Calculated properties

DFT-PBEsol predicts that TaNi2Ru in P4/mmm has a mean atomic volume of 13 Å^3/atom.
DFT-r2SCAN gives a neutral vacancy on the calcium sublattice in Nb4CaO11 in P6_322, hexagonal (Ca-rich) a formation enthalpy of 10.6 eV.
DFT-r2SCAN predicts that Sc7As3 in P6_3mc, hexagonal has a per-atom electron population of the occupied Sc(3d) states of 1.9, an occupied Sc 3d band centre relative to EF of -1.54 eV, a per-atom electron population of the occupied As(4s) states of 1.6, an occupied As 4s band centre relative to EF of -11.69 eV, a per-atom electron population of the occupied As(4p) states of 4.1 and an occupied As 4p band centre relative to EF of -3.73 eV.
DFT-r2SCAN gives tetragonal SiS2 in I-42d (+0.8% biaxial strain in the (110) plane) a mean atomic volume of 22 Å^3/atom. In the lab, unstrained SiS2 (I-42d) shows a volume of 21.34 Å³/atom (diffraction).
DFT-r2SCAN predicts that AlZn2Zr in P4/mmm, tetragonal has an elastic stiffness constant C11 of 198 GPa, an elastic stiffness constant C12 of 68.7 GPa, an elastic stiffness constant C13 of 66.3 GPa, an elastic stiffness constant C33 of 188 GPa, an elastic stiffness constant C44 of 85.5 GPa and an elastic stiffness constant C66 of 93.4 GPa.
r²SCAN+D3(BJ) gives TaLuS4 in P2/m, monoclinic (on the lattice of ScTaS4) a mean NN distance of 2.462 Å and an average distance from the Lu site to its 6 nearest neighbors of 2.599 Å.
DFT-r2SCAN predicts that Co68Fe10Ta6P16 glass (at.%) (remark: a learned potential made the glass) has a ρ of 8.940 g/cm^3, a CN_avg of 12.11, an average bond distance of 2.530 Å and a formation energy of -0.092 eV/atom.
DD-RSH-CAM predicts that Au2RbAsSe4 in I222, orthorhombic (at 1.5 GPa) has a computed energy band gap of 1.5 eV.